{"compound": "orthorhombic Mg₂PdO₄", "space_group": "Cmmm, #65", "method": "vdW-DF3-opt1", "lowest zone-center optical phonon frequency (negative if imaginary) [cm⁻¹]": 163.7}
{"compound": "tetragonal Mn₃CoAl₄", "space_group": "P4/mmm, #123", "method": "r²SCAN+rVV10", "electronic DOS in a window of about ±0.4 eV centered on the Fermi energy [states/eV per atom]": 0.462, "spin polarisation near the Fermi level [%]": -33.04, "largest atomic spin magnetic moment [μ_B]": 2.871}
{"compound": "trigonal Mg₄SnSiO₈", "space_group": "P3m1, #156", "method": "BLYP+D3", "calculated smallest valence-to-conduction band gap at the same k-point [eV]": 2.783}
{"compound": "Cs3Na3MgI8", "space_group": "R-3m", "method": "r²SCAN+rVV10", "mean Cs Bader volume [Å^3]": 40.1, "mean Na Bader volume [Å^3]": 10.5, "mean Mg Bader volume [Å^3]": 6.9, "mean I Bader volume [Å^3]": 56.0}
{"compound": "monoclinic Ba₆PtO₅", "space_group": "C2/m, #12", "method": "r²SCAN", "formation energy relative to the convex hull [meV/atom]": 86, "E_coh per atom [eV per atom]": 5.04, "density [g/cc]": 6.59, "energy of formation including the spin-orbit interaction [eV per atom]": -2.346}
{"compound": "tetragonal Li₂MgGeTe₄", "space_group": "I4̄, #82", "system": "(001)-plane biaxial strain: +2%, cell clamped out of plane", "method": "HSE", "calculated smallest valence-to-conduction band gap at the same k-point [eV]": 2.130}
{"compound": "orthorhombic Pd₄Ge", "space_group": "Cmmm, #65", "method": "r²SCAN", "Pd 4d contribution to N(EF) in states per eV per Pd atom": 0.29, "Ge 4s contribution to N(EF) in states per eV per Ge atom": 0.10, "Ge 4p contribution to N(EF) in states per eV per Ge atom": 0.29}
{"compound": "Y3Ga5O12", "space_group": "Ia-3d", "method": "r²SCAN", "electron Fröhlich parameter αe": 1.50, "polaron binding energy E_pol (electron) [meV]": 108, "polaronic electron mass [m₀]": 0.46, "hole Fröhlich coupling constant": 5.09, "polaron binding energy Ep (holes) [meV]": 390}
{"compound": "monoclinic Mn₂Fe₃Al₄", "space_group": "C2/m, #12", "method": "r²SCAN", "K0 [GPa]": 110}
{"compound": "La2Pd4SnSi3", "space_group": "P-4m2", "method": "r²SCAN", "Fermi-level density of states [per eV per atom]": 0.56}
{"compound": "apatite-type Eu₅(PO₄)₃Cl", "method": "r²SCAN", "valence-band separation Ev1 − Ev2 within the VBM spin channel [eV]": 0.00}
{"compound": "trigonal Rb₂Cd₂Si₂O₇", "space_group": "P3̄1m, #162", "method": "r²SCAN shifted to the HSE06 gap", "index of refraction at 589 nm for light polarized perpendicular to the c-axis": 1.79, "real part of the refractive index for E ∥ c at 589 nm": 1.77}
{"compound": "trigonal Sn₄Te₅", "space_group": "P3̄m1, #164", "method": "r²SCAN+rVV10", "remark": "metallic, and in good metals electrons carry most of the heat", "Pugh's ratio B/G": 2.86, "longitudinal sound velocity [km/s]": 2.85, "transverse wave speed cT [km/s]": 1.39, "vm [km/s]": 1.56, "Debye temperature θD [K]": 147, "minimum lattice thermal conductivity [W m-1 K-1]": 0.31}
{"compound": "monoclinic C₁₅H₁₀CdO₆", "space_group": "P2/c, #13", "system": "fluorine replacing oxygen, Wyckoff 2e, x = 0, y = 0.51, z = 0.25, equilibrated with the competing phases the compound would decompose into", "method": "r²SCAN+rVV10 with HSE06 band edges", "remark": "further charges may be stable", "ΔHf (EF = E_VBM + Eg/2) [eV]": 1.01}
{"compound": "monoclinic ordered RbSe₀.₅S₁.₅", "space_group": "C2/c, #15", "method": "r²SCAN+rVV10", "Vzz(Rb) [×10²¹ V/m²]": -1.28, "ηQ(Rb)": 0.74, "Rb quadrupolar coupling constant CQ (absolute value) [MHz]": 4.13, "highest NQR transition frequency for Rb [MHz]": 2.25, "Vzz(Se) [×10²¹ V/m²]": -67.4, "ηQ(Se)": 0.26}
{"compound": "shcherbinaite (vanadium pentoxide)", "method": "HSEsol", "calculated Eg [eV]": 3.60, "experiment": "optical gap 2.24 eV (orthorhombic layered (Pmmn), optical transmission)"}